| Compound | Space group | Case | measured | Functional | Remark | Result |
|---|---|---|---|---|---|---|
| stannite-type GaZn2CuS4 | - | neutral v_Ga center, under gallium-rich conditions | - | DFT (r2SCAN) | - | defect formation energy without geometry optimisation 4.76 eV |
| Nb2AcRbO7 | P4/mmm | - | - | hybrid DFT (HSE06) | - | calculated smallest direct gap 3.33 eV; calculated E_g^SOC 2.99 eV; calculated spin-orbit-corrected direct band-gap energy 3.17 eV |
| Fe2(S2)(SO4)2·22H2O | P-1 | - | - | r²SCAN+rVV10 | - | E_form -1.09 eV per atom |
| MnV2Te6 | C2/m | - | - | r²SCAN+rVV10 | - | ρλ along the worst axis 99.8 ×10⁻¹⁶ Ω m² |
| YAsSe | Pnma | - | - | r²SCAN+SOC | The undoped crystal's own electrons and holes change the coefficient by 10 μV/K or more up to 10¹⁹ per cm³ at 300 K, up to 10²⁰ at 600 K and up to 10²⁰ at 900 K, and the second set's often at heavier doping and lower temperature too. Those values, of which some even have their sign reversed, hang on the gap, and on giving electrons and holes the same relaxation time. r2SCAN usually makes a gap too narrow | Seebeck coefficient along c at zero doping and T = 300 K 114 μV K⁻¹; Seebeck coefficient along c at zero doping and T = 600 K 28 μV K⁻¹; Seebeck coefficient along c at zero doping and T = 900 K -42 μV K⁻¹ |
| SnMnAgS4 | Imma | for T = 600 K | - | DFT (r2SCAN) | - | ω at 50% κ_ph accumulation 35 cm⁻¹; ω at 90% κ_ph accumulation 161 cm⁻¹ |
| orthorhombic Ag2SO4 | - | Cd_Ag center | - | DD-RSH-CAM | further charges may be stable | E(+/−) - E_VBM 4.50 eV; E_CBM - E(+/−) 0.55 eV |
| AgRh3Sr2Sb4 | P-4m2 | - | - | DFT (r2SCAN) | - | d_NN(Rh–Sb) 2.62 angstrom; d_NN(Ag–Sb) 2.74 angstrom; d_NN(Sr–Sb) 3.51 angstrom |
| tetragonal SiS2 | I-42d | - | - | vdW-DF-cx | - | magnetization M 0.00 Bohr magnetons per atom |
| La2Pd4PtGe3 | P-4m2 | - | - | DFT (r2SCAN) | - | number of 5d electrons per platinum atom in filled states 9.1; band center ε_5d − E_F of occupied Pt states -2.90 eV; number of 4s electrons per germanium atom in filled states 1.4; band center ε_4s − E_F of occupied Ge states -8.90 eV; number of 4p electrons per germanium atom in filled states 2.8; band center ε_4p − E_F of occupied Ge states -3.21 eV |
| MnY2Ge4O12 | Cmme | - | - | r²SCAN+U shifted to the HSE06 gap | - | threshold energy for direct absorption of 1 per micrometer 4.69 eV; calculated absorption edge offset above E_g 1.32 eV; threshold energy for direct absorption of 10 per micrometer 5.91 eV; direct-transition absorption coefficient α(589 nm) 0.00 per μm; limiting efficiency of a 0.5-micrometre-thick solar cell based on the direct absorption spectrum 0.1 % |
| LiMnO(AsO4) | P-1 | at 300 K | - | r²SCAN+U | - | lattice thermal conductivity κ_L of an individual 100 nm crystallite along the a axis 4.9 W/m·K; grain-interior phonon thermal conductivity parallel to b at 100 nm grain size 5.0 W/m·K; c-axis κ_ph within one 100 nm crystallite 5.3 W/m·K |
| a-SiAsSe (atomic ratio Si:As:Se = 15:6:79) | - | - | - | r²SCAN+rVV10 | a learned potential made the glass; this method failed its lab check; its conductivities tend to be low | Allen-Feldman thermal conductivity at 100 K 0.113 W/m·K; Allen-Feldman thermal conductivity at 150 K 0.119 W/m·K; Allen-Feldman thermal conductivity at 200 K 0.122 W/m·K; Allen-Feldman thermal conductivity at 250 K 0.124 W/m·K; Allen-Feldman thermal conductivity at 400 K 0.126 W/m·K; Allen-Feldman thermal conductivity at 500 K 0.127 W/m·K |
| Cu2SnCl6 | R3 | -1.5% biaxial strain in the (0001) plane | - | HSE06+D3(BJ) | - | wavenumber of the lowest-lying optical phonon at the Brillouin zone centre (negative if imaginary) 60.97 cm⁻¹ |
| CuNaO2 | C2/m | - | - | DFT (r2SCAN) | - | K/G 1.98; longitudinal speed of sound 5.36 km/s; S-wave velocity V_S 2.94 km/s; v_m 3.28 km/s; T_D 434 K; minimum phonon thermal conductivity 1.2 W/m·K |
| Al2Cs2Si3O10 | Fdd2 | - | - | DFT (r2SCAN) | - | E_form -3.04 eV per atom |
| Ga2PtRh3 | P2/m | - | - | DFT (LDA) | doubtful: it includes the strain energy of another functional's geometry | E_form -0.48 eV per atom |
| ZnBaTe2O7 | Ama2 | pressure: 7.5 GPa | ZnBaTe2O7 (Ama2) at ambient pressure: volume = 14.12 Å³/atom (296 K, diffraction) | DFT (r2SCAN) | - | mean atomic volume 13.1 A^3/atom |
| P21/m Bi2In4S9(001) on I-42d CuInSe2(110) | - | - | - | r²SCAN+rVV10 with HSE06 band edges | - | valence-band edge of Bi2In4S9 above that of CuInSe2 -0.905 eV; conduction-band edge of Bi2In4S9 above that of CuInSe2 0.658 eV |
| Cd7PbTe8 | F-43m | - | - | r²SCAN+rVV10 | - | calculated electronic band gap 0.25 eV |
| Na3Li3MgI8 | R-3m | - | - | r²SCAN+rVV10 | - | asymmetry parameter of the electric field gradient at Mg 0.00; Mg NQCC (absolute value) 0.387 MHz; highest zero-field quadrupole resonance frequency of the Mg nuclei 0.116 MHz |
| MnZnLa2O6 | R-3 | - | - | r²SCAN+SOC | - | magnetic anisotropy energy density 0.016 MJ/m³; magnetic anisotropy ΔE 0.012 meV per magnetic atom |
| Nb3InO9 | P21 | - | - | DFT (r2SCAN) | - | effective mass of holes in the b direction 3.4 mₑ; hole effective mass m_h* at 22° from [100] 4.7 mₑ; hole eff. mass (8° from [101]) 18 mₑ |
| Pm-3m Cu3Au(100) on Fm-3m BaO(100) | - | - | - | r²SCAN+rVV10 | - | shortest interatomic distance across the interface 2.09 angstrom; interface dipole 3.13 eV |